Computed values

BiPtRb in P2$_{1}$3 by PBEsol => formation energy -0.24 eV/atom
La$_{3}$Si$_{3}$F$_{2}$ in Amm2 by r²SCAN+rVV10 => density 5.40 g/cm³, cohesive energy 5.65 eV/atom, states at Fermi level 0.242 per eV per atom
LiGaAl in Cmcm, wavelength: 286, thickness: 10 by PBE => least plasma energy over polarisations 7.08 eV, reflectance at 286 nm 83 %, plasmonic quality −ε1/ε2 at 286 nm 2.96, lightness L* 89, redness a* -2, yellowness b* -5
Hf$_{3}$AlN$_{2}$ in P6$_{3}$/mmc by PBEsol => coherence length without defects 977 nm, product of λ and the phonons' mean square energy 524 meV², London penetration depth without defects 81 nm, logarithmic mean energy of the phonons that couple 24.4 meV
antifluorite dilithium oxide, -3% biaxial strain in the (001) plane by PET-OMAD-S (machine-learned potential) => mean lattice thermal conductivity at 300 K 27.21 W/(m K), lattice thermal conductivity across the c axis at 300 K 26.45 W/(m K), lattice thermal conductivity along the c axis at 300 K 28.75 W/(m K), mean lattice thermal conductivity at 300 K with a single isotope of each element 28.31 W/(m K)
RbSnS4 in P21/c by HSE06 => calculated band gap 2.36 eV; vs measured: RbSnS4 (β, orthorhombic): band gap 2.14 eV
B$_{4}$PN$_{3}$ in P$\bar{4}$3m by PBE => mean electronic relative permittivity 6.109, long-wavelength refractive index (mean over directions) 2.472, birefringence (extraordinary less ordinary index) 0.000
BeZnS$_{2}$ in I$\bar{4}$2d, temperature: 300, bands: hse06, carriers: holes, doping: 19 by derived from HSE06 and from r²SCAN's bands fitted to HSE06's (with spin-orbit coupling) => calculated band gap with spin-orbit coupling 4.12 eV
MnUPN in P4/nmm by r²SCAN+rVV10 => calculated band gap 0.00 eV
SnCaBr$_{4}$ in C2/m by HSE06 => calculated band gap 3.25 eV
V$_{2}$BaH$_{2}$ in P$\bar{3}$m1 by PBEsol (remark: doubtful) => mean distance to the nearest neighbour 1.876 Å, mean distance from the V site to its first shell of neighbours 1.707 Å
MgInP3O9 in P-6c2 by r²SCAN, static, by perturbation theory => powder-averaged static d 0.16 pm/V, largest static d for like polarisations 0.23 pm/V
NaNCSe in R3m by PBEsol => lowest optical phonon at the zone centre (negative if imaginary) 51.04 cm⁻¹
AlIn3P4 in P-43m by PW91 (remark: doubtful: it includes the strain energy of another functional's geometry) => energy of mixing from InP and AlP in the F-43m structure 10.12 meV/atom
Ag$_{2}$Li$_{2}$Na$_{2}$S$_{3}$ in Cmcm by PBE => net magnetic moment 0.00 μB/atom
ZrCu5 in F-43m by r2SCAN => share of sunlight that a flat surface absorbs 38 %, plasmonic quality −ε1/ε2 at 633 nm 0.16, reflectance at 633 nm 61 %, transmittance of daylight through a film 10 nm thick 22 %, contrast of the reflectance between polarisations at 633 nm 0 points, mean ε2 of the transitions between bands from 800 to 2500 nm 47.1
pyrite-type rhodium diselenide by r2SCAN => volume 18.5 Å³/atom; vs measured: volume 17.84 Å³/atom (diffraction)
rock-salt hafnium(IV) carbide by PBEsol => volume 12.2 Å³/atom
CaCeS2 in R-3m by PBE => net magnetic moment 0.00 μB/atom
Rb7NaZn2O6 in P-1 by r²SCAN+rVV10 with independent particles and HSE06's gap, at long wavelengths => long-wave birefringence by independent particles 0.050, long-wave refractive index by independent particles 1.75
rock-salt strontium monoxide in Fm$\bar{3}$m by PBEsol+D3 => mean electron effective mass 0.48 m_e; vs measured: electron mass 0.77 m_e (polaron, Hall mobility)
MgGeN$_{2}$ (magnesium germanium nitride) in P3m1 by AM05 => formation energy -0.47 eV/atom
hcp hafnium metal, +4.5% shear strain between [1-100] and [11-20] by r2SCAN (remark: without LO-TO splitting) => highest zone-center phonon frequency 92 cm-1
Y2Si in R-3m by LDA => density of states within about 0.2 eV of the Fermi level 1.217 states/eV per atom, mean Fermi velocity 2.343 10⁵ m/s, Drude plasma energy (mean over directions) 2.853 eV, Drude plasma energy (in the basal plane) 2.888 eV, Drude plasma energy (along c) 2.781 eV, resistivity times mean free path, ρλ (mean over directions) 19.75 10⁻¹⁶ Ω m²
ZrNbSi in I4/mmm by PBEsol, at 300 K with vibrations => volume at 300 K with vibrations by PBEsol 17.79 Å³ per atom
ordered Ga$_{0.5}$Al$_{0.5}$P in P3m1 by r²SCAN+D4 => volume 20.2 Å³/atom
ZnTe in P63mc by PBEsol => hole mass (harmonic mean over directions) 0.212 m_e; vs measured: ZnTe (zincblende, F-43m): hole mass 0.65 m_e
BaZnBO$_{3}$F in P$\bar{6}$ by HSE06 => calculated least direct gap 6.09 eV, density 4.86 g/cm³, energy above competing phases 15 meV/atom
AcCdSnH in P3m1 by r²SCAN+rVV10 => net magnetic moment 0.00 μB/atom
Rh$_{2}$PtO$_{4}$ in P2/m by r2SCAN => net magnetic moment 0.00 μB/atom
antifluorite Mg2Sn in Fm-3m by PBEsol (remark: doubtful: differences from other cells or methods may come from unequal k-meshes, smearings or other settings) => shear modulus (Hill average) 29.04 GPa, Young's modulus (Hill average) 71.49 GPa, elastic constant C11 80.77 GPa, elastic constant C12 26.04 GPa, elastic constant C44 30.21 GPa, Poisson's ratio (Hill average) 0.231; vs measured: shear modulus 34.2 GPa (Voigt average from measured stiffnesses), C11 82.4 GPa (sound velocities), C12 20.8 GPa (sound velocities), C44 36.6 GPa (300 K)
SnSbCl in P3m1 by rVV10 (remark: doubtful) => density of states within about 0.2 eV of the Fermi level 0.278 states/eV per atom